Calculated properties

With r²SCAN+D3(BJ), we obtain for 1T-tin diselenide an atomic volume of 26.3 Å^3/atom. Experiment gives SnSe2 (P-3m1) a volume of 25.64 Å³/atom (diffraction).
With r2SCAN, we obtain for pyrochlore Tm2Ru2O7 a G of 101 GPa, a Young's modulus of 263 GPa, a lateral contraction ratio ν of 0.30, a ρ of 8.54 g/cm^3, a bulk modulus of elasticity of 218 GPa and an A^U of 0.02.
With r2SCAN, we obtain for the iron gallium germanide Fe3GaGe2 in P6/mmm a ρ × λ (worst axis) of 31.8 ×10⁻¹⁶ Ω m².
Calculations on the zinc cadmium mercury telluride Zn3Cd2HgTe6 in P3m1 with PBEsol yield an incompressibility of 45 GPa.